DFT results

PBEsol predicts that BaCrO4 in I41/a, No. 88 (uniaxial strain ε = -1% along [100]) has a theoretical band gap of 2.52 eV. When unstrained BaCrO4 (Pnma) is measured, the optical gap is 2.63 eV (at an unstated temperature). r2SCAN+U gives CsKNpF6 in P-31c a sizes of spin moments (with spin-orbit coupling, Np) of 2.45 μB and a net spin moment (with spin-orbit coupling) of 2.87 μB per formula unit.